First-principles data

* zinc metavanadate (ZnV2O6) (space group Pbcn, #60): hybrid DFT (HSE06) computed band gap E_g 3.51 eV [experiment: ZnV2O6 (C2/m): band gap = 2.09 eV (powder, diffuse reflectance)]
* Y4SiCBi (space group Cmcm): DFT (r2SCAN) modulus of rigidity (G) 42.7 GPa, Young's modulus 107 GPa, lateral contraction ratio ν 0.26, density 5.71 g/cm3, inverse volume compressibility 73.9 GPa, elastic anisotropy index Aᵁ 0.89
* cubic perovskite SrMnO3(100) with a hexagonal ZnO(11-20) overlayer: r2SCAN+rVV10 work of separation 2.88 J m⁻², shortest film–substrate distance 1.87 Å, interface dipole Δ -0.707 eV
* Sr3Pt3Cu (space group C2/m, #12): DFT (r2SCAN) volume per atom 24.8 Å^3/atom
* Y3ZnS (space group Pnma, #62): r2SCAN+rVV10 distance to the convex hull 50 meV/atom, cohesive energy 4.61 eV per atom, density 4.88 g/cm3
* BiAsSe3 (space group R3m, #160): r2SCAN shifted to the HSE06 gap + SOC long-wavelength refractive index 5.02, ε_inf 25.2, index of refraction n for 589 nm light 5.90, long-wavelength Δn 0.463, birefringence value (Δn) at λ = 589 nm 0.431, photon energy at which the direct absorption coefficient reaches 1 μm⁻¹ 0.59 eV
* Ag2CdGeSe2S2 (space group C2), (100) surface: r2SCAN+rVV10 semilocal electron affinity χ = E_vac − E_C 4.56 eV, depth of the valence band maximum below the vacuum level in semilocal DFT 5.23 eV
* trigonal Te(10-10) with a tetragonal Ba2ZrO4(001) overlayer: r2SCAN+rVV10 work of separation 0.453 J m⁻², shortest film–substrate distance 2.03 Å, interface dipole Δ -1.62 eV